Computed values

1. monoclinic BiSb$_3$O$_9$ [P2$_1$/m], Ni$_{Sb}$, Wyck. 4f, x/a = 0.47, y/b = 0.01, z/c = 0.7: r2SCAN with HSE06 band edges PL band width W(300 K) for electron capture by the 0 state 0.55 eV
2. perovskite TiMnO$_3$, (001) facet: DFT-r2SCAN specific surface energy 1.18 J/m^2
3. monoclinic C$_{34}$H$_{20}$ [C2]: DFT-HSE06 calculated direct gap E$_g$^dir 2.89 eV, calculated SOC-corrected band gap 2.89 eV
4. orthorhombic ScCuBaSe$_3$ [Cmcm]: HSE06 with spin–orbit coupling relaxation-time-normalized electrical conductivity of the undoped crystal parallel to the a axis at 900 K 0.0015 ×10¹⁸ per Ω m s, undoped conductivity σ along lattice vector b divided by scattering time τ at 900 K 0.00051 ×10¹⁸ per Ω m s, undoped conductivity σ along lattice vector c divided by scattering time τ at 900 K 0.00069 ×10¹⁸ per Ω m s
5. Fm-3m NaBr(100) on Fm-3m CsF(100), fit 2: r2SCAN+rVV10 work of separation W$_{sep}$ 0.208 J/m^2, shortest interatomic distance across the interface 2.20 angstrom, interface dipole 0.705 eV
6. monoclinic VCoRbSe$_3$ [P2$_1$/m]: DFT-r2SCAN E(VB) − E(VB−1) in the spin channel of the valence-band maximum 0.16 eV
7. BiSiSe3 [R-3]: r2SCAN+rVV10 net spin moment 0.00 μB per atom
8. orthorhombic PtNi$_2$B [Cmcm]: phonons alone in r2SCAN, at 300 K electron MFP at 300 K from r²SCAN 8.7 nm
9. orthorhombic TiBaO$_3$ [Amm2], Nb$_{Ti}$: DD-RSH-CAM (remark: further charges may be stable; By its imaginary polar vibration the perfect crystal would distort at 0 K, and these numbers are for the undistorted form) charge-state transition level (+1/0) referenced to the VBM 3.50 eV, charge-state transition level (+1/0) under the CBM 1.43 eV
10. triclinic C$_6$H$_8$I$_4$Hg$_2$N$_2$ [P$\bar{1}$]: r2SCAN+D3(BJ) calculated E$_g$ (direct) 2.569 eV
11. rhombohedral FeCuAc$_2$O$_6$ [R$\bar{3}$]: r2SCAN+U calculated bandgap 0.31 eV
12. tetragonal In$_2$CuAgSe$_4$ [I$\bar{4}$]: r2SCAN+rVV10 in-plane (ab) hole effective mass 0.82 m₀, hole effective mass along the c axis 0.70 m₀
13. monoclinic FeLa$_6$Cl$_{11}$ [C2/m]: r2SCAN+rVV10 effective electron mass at 8° to the c direction 44 m₀
14. monoclinic VTaMg$_2$O$_6$ [P2$_1$/m]: r2SCAN+U maximum spin moment within an atomic sphere 1.52 Bohr magnetons, ΔE (lowest non-altermagnetic order minus lowest altermagnetic order) -1.5 meV per magnetic atom
15. MgTiO$_3$(0001) with a WSi$_2$(110) overlayer: r2SCAN+rVV10 shortest interatomic distance across the interface 2.63 angstrom, interface dipole 1.11 eV
16. rhombohedral NbZr$_2$MgO$_3$N$_3$ [R3]: DFT-r2SCAN volume 12.1 A^3/atom
17. trigonal NiBaTeO$_6$ [P312], calculated at 600 K: r2SCAN+U phonon thermal conductivity 4.3 W/(m K), lattice thermal conductivity κ$_{pure}$ of isotopically pure material 4.3 W/(m K), lattice thermal conductivity at a grain size of 100 nm 3.5 W/(m K), lattice component of thermal diffusivity 1.6 mm²/s, volumetric heat capacity at constant volume 2.64 MJ/(m³ K), heat-capacity-weighted anharmonic linewidth (% of frequency) 1.8
18. carbon nitride imide (C$_2$HN$_3$): DFT-r2SCAN (remark: without LO-TO splitting) maximum zone-center phonon frequency (no LO-TO splitting) 3307 cm⁻¹
19. tetragonal Ni$_4$Nb$_9$Si [I4/mcm]: DFT-r2SCAN EFG V$_{zz}$ (Si) 4.01 ×10²¹ V/m², asymmetry parameter η of the Si EFG tensor 0.00
20. tetragonal MnSc$_2$Mg [P4/mmm], neutral V$_{Mg}$, 32-atom supercell: DFT-PBEsol mean radial shift ⟨Δr⟩ of the defect's first neighbours (negative if inward) -0.008 angstrom, largest displacement of a host atom 0.078 angstrom
21. orthorhombic In$_3$PAs$_2$ [Imm2]: DFT-r2SCAN unit-cell parameter a 4.273 angstrom, unit-cell edge length b 12.81 angstrom, cell length c 6.036 angstrom, crystallographic density D$_x$ 5.278 g/cm3, mean NN distance 2.589 angstrom
22. Na4CdU3N8 [R-3m]: DFT-r2SCAN electron effective mass m$_n$* (density of states) 3.8 m₀, effective density of states at the conduction band edge at 300 K 1.9e+20 cm⁻³, energy separation to the next conduction band 0.20 eV, hole effective mass 1.4 m₀, m$_{dh}$* 3.9 m₀, VB effective density of states at 300 K 2e+20 cm⁻³
23. tetragonal PrCuGa$_3$ [I4mm]: DFT-r2SCAN volume 18.6 A^3/atom [expt.: volume = 18.58 Å³/atom (293 K, diffraction)]
24. BaCuNiGa [R3m]: DFT-PBEsol volume 21.2 A^3/atom